## MnVSrP₂ (space group I-4m2, No. 119)
r²SCAN results
logarithmic derivative of the magnetic moment with respect to volume: 0.85
bulk modulus B: 62.1 GPa

## SnFe₂CrC (space group C2/m, No. 12)
r²SCAN results
logarithmic derivative of the magnetic moment with respect to volume: 1.40
bulk modulus B: 125 GPa

## Al₃MnY₂ (space group P6₃/mmc, No. 194)
r²SCAN results
logarithmic derivative of the magnetic moment with respect to volume: 0.61
bulk modulus B: 79.0 GPa

## Al₃TiSc₄ (space group P4/mmm, No. 123)
r²SCAN results
logarithmic derivative of the magnetic moment with respect to volume: 0.57
bulk modulus B: 79.6 GPa

## CePtCd (space group P-62m)
r²SCAN results
logarithmic derivative of the magnetic moment with respect to volume: 0.92
bulk modulus B: 85.9 GPa

## Hf₇As₄ (space group C2/m, No. 12)
r²SCAN results
logarithmic derivative of the magnetic moment with respect to volume: 1.26
bulk modulus B: 144 GPa

## Al₃Co₂Sr (space group Cmcm, No. 63)
r²SCAN results
logarithmic derivative of the magnetic moment with respect to volume: 1.54
bulk modulus B: 84.6 GPa

## RhAgAsO₆ (space group P-31c, No. 163)
r²SCAN results
logarithmic derivative of the magnetic moment with respect to volume: 2.87
bulk modulus B: 97.2 GPa

## V₇S₈ (space group P-1, No. 2)
r²SCAN results
logarithmic derivative of the magnetic moment with respect to volume: 0.61
bulk modulus B: 92.4 GPa

## rhombohedral NiLaO₃
r²SCAN+U results
logarithmic derivative of the magnetic moment with respect to volume: 1.41
bulk modulus B: 174 GPa
experiment: bulk modulus = 188 GPa (powder, room-temperature measurement)

## PdRuSc₄ (space group P4/mmm, No. 123)
r²SCAN results
logarithmic derivative of the magnetic moment with respect to volume: -1.56
bulk modulus B: 80.5 GPa

## Au2NbVS4 (space group P-6m2)
r²SCAN results
logarithmic derivative of the magnetic moment with respect to volume: 4.89
bulk modulus B: 82.8 GPa